Simulation summary

Crystal; Symmetry; System; Functional; Result; lab value
Mn2BaSi2; I4/mmm; -; PBEsol; lowest zone-center optical phonon frequency (negative if imaginary) 121.4 cm⁻¹; -
Bi3AgS6; P-1; +1.6% [010] uniaxial strain, lateral dimensions fixed; PET-OMat-S (machine-learned potential); lowest zone-center optical phonon frequency (negative if imaginary) 27.00 cm⁻¹; -
ordered Ga0.5Al0.5N; P3m1; 12 GPa; PBEsol; "lowest zone-center optical phonon frequency (negative if imaginary) 177.1 cm⁻¹; direction-averaged lattice contribution to the thermal conductivity at room temperature 212.7 W/(m·K); lattice thermal conductivity perpendicular to the c axis at room temperature 244.9 W/(m·K); κL along the c axis at room temperature 148.2 W/(m·K); Tr(κL)/3 at room temperature with zero isotopic mass variance 236.4 W/(m·K)"; -
WO3; P2_1/c; [001], [010] shear strain component = +2.4%; r²SCAN; lowest zone-center optical phonon frequency (negative if imaginary) 54.32 cm⁻¹; -
Al7N3Sb4; R3; -; r²SCAN; lowest zone-center optical phonon frequency (negative if imaginary) 82.63 cm⁻¹; -
M-type TaLuO4; C2/c; (001) in-plane biaxial strain of -2.4%, no out-of-plane cell relaxation; PBEsol; "lowest zone-center optical phonon frequency (negative if imaginary) 115.5 cm⁻¹; mean high-frequency relative permittivity 4.930; isotropically averaged refractive index n(λ → ∞) 2.220"; unstrained TaLuO4 (M'-type fergusonite, P2/a, P2/c): electronic permittivity = 4.18 (ceramic, 300 K, infrared reflectivity fit)
Hg3SeTe2; I-4m2; uniaxial strain ∥ [100]: -0.75%; PET-OMAD-S (machine-learned potential); lowest zone-center optical phonon frequency (negative if imaginary) 13.13 cm⁻¹; -
LaScInN3; Imm2; -; PBEsol; lowest zone-center optical phonon frequency (negative if imaginary) 99.05 cm⁻¹; -
Al6RhBa; P4/mmm; -; PBEsol; "lowest zone-center optical phonon frequency (negative if imaginary) 96.01 cm⁻¹; ρph(300 K) in the ab plane 12.29 μΩ-cm; e-ph resistivity at room temperature (I ∥ c) 29.39 μΩ-cm; e-ph coupling constant 0.319; electron mean free path λ (300 K) 10.28 nm"; -
W2Ta3C5; Immm; -; PBEsol; lowest zone-center optical phonon frequency (negative if imaginary) 58.08 cm⁻¹; -
BiZn3Sr3As2H3; R3; 10 GPa; r²SCAN; lowest zone-center optical phonon frequency (negative if imaginary) 82.19 cm⁻¹; -
9R-BaSiO3; -; (11-20) in-plane biaxial strain of +2.4%, no out-of-plane cell relaxation; PBEsol; "lowest zone-center optical phonon frequency (negative if imaginary) -124.2 cm⁻¹; mean high-frequency relative permittivity 3.973; isotropically averaged refractive index n(λ → ∞) 1.993"; unstrained BaSiO3 (amorphous): refractive index = 1.646 (at 589 nm)